First-principles data

NaVF₆ (Fm3̄m) by PBEsol, harmonic => ratio of upper to lower edge frequency of the lowest phonon band gap (PBEsol, 1 if no gap) 1.81, PBEsol zero-point energy 53.7 meV atom⁻¹, PBEsol vibrational entropy S_vib at 298 K 235.2 J/(mol K), constant-volume heat capacity at 298 K (PBEsol, harmonic approximation) 162.4 J/(mol K)
NiCoSe₂ (P4̄m2), double counting: fixed, kelvin: 600 by PBEsol+DMFT at 600 K with a fixed double counting => DMFT magnetic-ion character of the band-edge states (lesser of the two edge values, 0 if there is no gap or a broad band defines it) 0.0 %, electronic heat capacity coefficient by DMFT 24.0 mJ/(mol K²)
LiZnGa (P6̄m2) by PBEsol, harmonic, at constant volume => constant-volume heat capacity at 298 K (PBEsol, harmonic approximation) 69.3 J/(mol K)
wurtzite aluminum nitride (AlN) by PBEsol => average linear thermal expansion coefficient at room temperature 2.940 ×10⁻⁶ K⁻¹, mode-averaged Grüneisen parameter at room temperature 0.735, isobaric heat capacity at room temperature 30.62 J/(mol K), S at 298.15 K 20.86 J/(mol K); vs lab value: linear thermal expansion coefficient = 4.8 10⁻⁶/K (hexagonal, 293 to 773 K), heat capacity = 29.2 J/(mol K), standard entropy = 20.2 J/(mol K) (298.15 K, evaluated compilation)
CaAl2Si2 (P-3m1) by PBEsol => S at 298.15 K 124.15 J/(mol K)
lanthanum scandate (LaScO₃) (P6̄m2) by PET-OMAD-S (machine-learned potential) => minimum optical phonon frequency ω_min at the Γ point (imaginary modes negative) 127.8 cm⁻¹, average linear thermal expansion coefficient at room temperature 12.16 ×10⁻⁶ K⁻¹, linear thermal expansion coefficient perpendicular to the c axis at room temperature 13.91 ×10⁻⁶ K⁻¹, linear thermal expansion coefficient parallel to the c axis at room temperature 8.654 ×10⁻⁶ K⁻¹, mode-averaged Grüneisen parameter at room temperature 2.381, isobaric heat capacity at room temperature 106.70 J/(mol K)
TiReH₃ (P4/nmm), element: H by a learned potential, harmonic, at constant volume, on a structure that the potential relaxed and DFT didn't => harmonic vibrational heat capacity at T = 298 K using a machine-learning force field (MLFF) 52.5 J/(mol K)
hcp silver (Ag) by PBEsol => S at 298.15 K 41.60 J/(mol K); vs lab value: Ag (native silver, Fm-3m): standard entropy = 42.55 J/(mol K) (298 K)
samarium niobate (SmNbO₄) (C2/c) by r²SCAN, quasi-harmonic to first order, at constant pressure, with the electrons' part, if any => constant-pressure heat capacity Cp at room temperature computed with the r2SCAN functional 117.0 J/(mol K)
PaPd₂Ge₂ (I4/mmm), element: Ge by PBEsol, harmonic, at constant volume => constant-volume heat capacity at 298 K (PBEsol, harmonic approximation) 119.0 J/(mol K)
CaRhH₃ (Pm3̄m), element: Rh by r²SCAN, harmonic, at constant volume => CV(298 K) from r2SCAN harmonic phonons 67.0 J/(mol K)
β-magnesium arsenide (Mg3As2) by PBEsol => S at 298.15 K 158.05 J/(mol K)
Co₂TiTa₂Te₄ (P3̄m1) by r²SCAN+rVV10, harmonic => r2SCAN ratio of the top to the bottom of the first phonon gap (1 if gapless) 1, phonon zero-point energy computed with the r2SCAN functional 29.0 meV atom⁻¹, DFT (r2SCAN) vibrational entropy at T = 298 K 321.3 J/(mol K)
defect chalcopyrite ZnGa2S4 (I-4) by PBEsol => minimum optical phonon frequency ω_min at the Γ point (imaginary modes negative) 104.2 cm⁻¹, average linear thermal expansion coefficient at room temperature 7.875 ×10⁻⁶ K⁻¹, mode-averaged Grüneisen parameter at room temperature 0.631, isobaric heat capacity at room temperature 156.59 J/(mol K), S at 298.15 K 198.80 J/(mol K); vs lab value: ZnGa2S4 (phase not stated): heat capacity = 164.6 J/(mol K) (300 K, smoothed values)
epsilon-ZrH2 (I4/mmm), at 5 GPa by PBEsol => minimum optical phonon frequency ω_min at the Γ point (imaginary modes negative) 1124 cm⁻¹, average linear thermal expansion coefficient at room temperature 4.554 ×10⁻⁶ K⁻¹, mode-averaged Grüneisen parameter at room temperature 1.167, isobaric heat capacity at room temperature 28.743 J/(mol K), S at 298.15 K 32.82 J/(mol K); vs lab value: ZrH2 (I4/mmm) at ambient pressure: linear thermal expansion coefficient = 9.3 10⁻⁶/K (polycrystal, 297 to 573 K, X-ray diffraction), heat capacity = 31 J/(mol K) (single crystal, 298 K), standard entropy = 35 J/(mol K) (single crystal, 298 K)
CsTa(PO4)2 (P21/m) by a learned potential, harmonic, at constant volume, on a structure that the potential relaxed and DFT didn't => harmonic vibrational heat capacity at T = 298 K using a machine-learning force field (MLFF) 200 J/(mol K)
rock-salt calcium selenide (CaSe) (Fm3̄m) by PBEsol => average linear thermal expansion coefficient at room temperature 14.62 ×10⁻⁶ K⁻¹, mode-averaged Grüneisen parameter at room temperature 1.466, isobaric heat capacity at room temperature 48.48 J/(mol K), S at 298.15 K 69.86 J/(mol K); vs lab value: heat capacity = 11.5 cal/(mol K) (298.15 K), standard entropy = 66.94 J/(mol K)
LiNbSi₂ (I4/mmm) by PBEsol, harmonic, at constant volume => constant-volume heat capacity at 298 K (PBEsol, harmonic approximation) 83.6 J/(mol K)
BaPbF4 (R-3m) by r²SCAN, harmonic => r2SCAN ratio of the top to the bottom of the first phonon gap (1 if gapless) 1.18, phonon zero-point energy computed with the r2SCAN functional 30.7 meV atom⁻¹, DFT (r2SCAN) vibrational entropy at T = 298 K 212.4 J/(mol K)
LuAl₂Si₂ (P3̄m1) by PBEsol, harmonic => ratio of upper to lower edge frequency of the lowest phonon band gap (PBEsol, 1 if no gap) 1.27, PBEsol zero-point energy 43.9 meV atom⁻¹, PBEsol vibrational entropy S_vib at 298 K 135.0 J/(mol K), constant-volume heat capacity at 298 K (PBEsol, harmonic approximation) 110.0 J/(mol K)
CaAl2Si2-type BaCd2As2 (P-3m1) by PBEsol => S at 298.15 K 214.25 J/(mol K)
cadmium hydroxide (Cd(OH)₂) (Pmn2₁) by r²SCAN+D4, harmonic => r2SCAN ratio of the top to the bottom of the first phonon gap (1 if gapless) 1.23, phonon zero-point energy computed with the r2SCAN functional 155.1 meV atom⁻¹, DFT (r2SCAN) vibrational entropy at T = 298 K 93.0 J/(mol K), CV(298 K) from r2SCAN harmonic phonons 78.5 J/(mol K); vs lab value: Cd(OH)2 (P-3m1): standard entropy = 96 J/(mol K) (powder, 298.15 K, National Bureau of Standards Tables value)
LiCu₂Zn₂Al (P3̄m1) by PET-OMAD, quasi-harmonic to first order, at constant pressure, on a structure that the potential relaxed and DFT didn't => constant-pressure heat capacity at room temperature from a machine-learning potential 142.2 J/(mol K)
fcc iridium (Ir) (Fm3̄m) by PBEsol => average linear thermal expansion coefficient at room temperature 6.096 ×10⁻⁶ K⁻¹, mode-averaged Grüneisen parameter at room temperature 2.440, isobaric heat capacity at room temperature 24.87 J/(mol K), S at 298.15 K 35.19 J/(mol K); vs lab value: linear thermal expansion coefficient = 6.8 10⁻⁶/K (approximate design value), Grüneisen parameter = 1.97, heat capacity = 24.9 J/(mol K) (fcc, 298 K), standard entropy = 35.5 J/(mol K) (298.15 K, evaluated compilation)